First-principles data

formula, space group, case, method, remark, result, measured
Sn2PbSiO8, "C2, #5", -, DFT-PBE, -, hole effective mass mh* harmonically averaged over directions 2.430 m₀, -
antifluorite lithium selenide, -, at 8 GPa, DFT-PBEsol, -, hole effective mass mh* harmonically averaged over directions 0.512 m₀, -
ordered Sn0.375Ge0.625S0.5Se0.5, "Pm, #6", "two-dimensional structure, 1 layer", r2SCAN+rVV10, -, hole effective mass mh* harmonically averaged over directions 0.465 m₀, -
ordered K0.75Li1.25S, "P-43m, #215", -, DFT-PBEsol, doubtful, hole effective mass mh* harmonically averaged over directions 4.740 m₀, -
YGe2TaO6, "Fm-3m, #225", -, mBJ, doubtful, hole effective mass mh* harmonically averaged over directions 1.832 m₀, -
zinc germanium nitride, "R-3m, #166", +2.4% biaxial strain in the (0001) plane, DFT-PBE, -, hole effective mass mh* harmonically averaged over directions 0.649 m₀; E_strained − E_unstrained 15.78 meV per atom; direction-averaged in-plane stress σip (positive for tension) 9.930 GPa, -
zinc telluride, "F-43m, #216", at 0.5 GPa, DFT-PBEsol, -, hole effective mass mh* harmonically averaged over directions 0.185 m₀; G_VRH 24.39 GPa; Young's modulus E in the Hill approximation 63.45 GPa; C11 74.02 GPa; C12 42.63 GPa, "ZnTe (F-43m) at ambient pressure: shear modulus = 23.5 GPa, Young's modulus = 61.1 GPa, C11 = 71.3 GPa (300 K); ZnTe (cubic, F-43m) at ambient pressure: C12 = 40.9 GPa; ZnTe (zincblende, F-43m) at ambient pressure: hole mass = 0.6 m_e"
MgInAlO4 (magnesium indium aluminum oxide), "Imma, #74", -0.75% biaxial strain in the (001) plane, DFT-r2SCAN, -, hole effective mass mh* harmonically averaged over directions 1.452 m₀; E_strained − E_unstrained 0.943 meV per atom; direction-averaged in-plane stress σip (positive for tension) -1.671 GPa, -
half-Heusler LuNiSb, "F-43m, #216", -, DFT-PBEsol, doubtful: the gap is so narrow that the bands may be inverted, hole effective mass mh* harmonically averaged over directions 0.240 m₀, "hole mass = 1.2 m_e (300 K, density-of-states mass)"
Hf2TiS6, C2/m, -1% biaxial strain in the (001) plane, r2SCAN+D3(BJ), -, hole effective mass mh* harmonically averaged over directions 0.325 m₀; E_strained − E_unstrained 2.691 meV per atom; direction-averaged in-plane stress σip (positive for tension) -1.898 GPa, -
alpha-germanium telluride, -, -, DFT-PBEsol, -, hole effective mass mh* harmonically averaged over directions 0.127 m₀; G_VRH 33.11 GPa; Young's modulus E in the Hill approximation 79.46 GPa; C11 106.0 GPa; C12 18.34 GPa, "hole mass = 0.3 m_e (2e+20 carriers per cm³, density-of-states), shear modulus = 23.4 GPa (ultrasonic pulse-echo time of flight), Young's modulus = 50.9 GPa (resonant ultrasound spectroscopy at room temperature)"
GaBNP, P3m1, +3.6% biaxial strain in the (0001) plane, TPSS, doubtful: the gap is so narrow that the bands may be inverted, hole effective mass mh* harmonically averaged over directions 0.363 m₀, -
calcium fluoride, "Fm-3m, #225", +1% biaxial strain in the (111) plane, DFT (LDA), -, hole effective mass mh* harmonically averaged over directions 1.920 m₀, -
tetragonal rutile tin dioxide, -, +3% biaxial strain in the (001) plane, DFT-PBE, -, hole effective mass mh* harmonically averaged over directions 1.264 m₀, -
MgHg2Te3 (magnesium mercury telluride), "I-4m2, #119", -, r2SCAN+rVV10, -, hole effective mass mh* harmonically averaged over directions 0.124 m₀, -
Y2Hf2O5Se2, "I4/mmm, #139", at 4 GPa, r2SCAN+rVV10, -, hole effective mass mh* harmonically averaged over directions 0.552 m₀, -